First-principles data

Bi2Pd9Fe [P4/mmm]
functional: r2SCAN
ΔEf: -0.20 eV/atom

Ba2OI2 [Ibam]
functional: r2SCAN+rVV10
ΔEf: -2.51 eV/atom

In4Te3 [Pnnm]
functional: AM05
ΔEf: -0.25 eV/atom
observed: formation enthalpy -235.5 kJ/mol (powder, 298.15 K, bomb calorimetry of the reaction with Te to InTe)

Nb5Ge [P-62m]
functional: LDA
remark: doubtful: it includes the strain energy of another functional's geometry
ΔEf: 0.09 eV/atom

BaCa3Se4 [Cmmm]
functional: PBEsol
ΔEf: -2.01 eV/atom

Pt4NiMn3 [I4/mmm]
functional: r2SCAN
ΔEf: -0.61 eV/atom

W3TaB2 [Fmm2]
functional: r2SCAN
ΔEf: -0.37 eV/atom

TaHf3Se8 [P-3m1]
functional: r2SCAN+rVV10
ΔEf: -1.37 eV/atom

CdCuAgSiSe4 [Pc]
functional: r2SCAN
ΔEf: -0.46 eV/atom

Si4CGe3 [P3m1]
functional: LDA
ΔEf: 0.29 eV/atom

ReTa4 [I4/m]
functional: PET-OMat-S (machine-learned potential)
ΔEf: -0.20 eV/atom

Ag5Pd2 [C2/m]
functional: r2SCAN
ΔEf: -0.07 eV/atom